Cu₄Mn (space group I4/m) | DFT (r2SCAN) | calculated energy band gap: 0.00 eV
B8 BeTe, external pressure of 5 GPa | HSE03 | calculated energy band gap: 0.00 eV [experimental value: BeTe (zinc blende, F-43m) at ambient pressure: band gap = 2.8 eV (300 K, indirect, optical reflection)]
CoLi₂Cs₂O₄ (space group P1̄) | hybrid DFT (HSE06) | calculated energy band gap: 3.25 eV
C₁₀H₈CoN₆O₄S₂ (space group P1̄) | hybrid DFT (HSE06) | calculated energy band gap: 1.91 eV
CeCl₂F₄ (space group P2/m) | hybrid DFT (HSE06) | calculated energy band gap: 0.50 eV
SnFeLaBaO₆ (space group Pc), at the lattice parameters of SrLaFeSnO₆ | hybrid DFT (HSE06) | calculated energy band gap: 3.28 eV
Sr₂OS (space group R3̄m), at the lattice parameters of Ba₂OS | DFT (PBEsol) | calculated energy band gap: 2.27 eV
WSeS (space group P3̄m1), start: r²SCAN | GW (G₀W₀@r²SCAN) | calculated energy band gap: 1.38 eV [experimental value: WSeS (P3m1): optical gap = 1.89 eV (film, 1 layer, 4 K, reflectance contrast and photoluminescence)]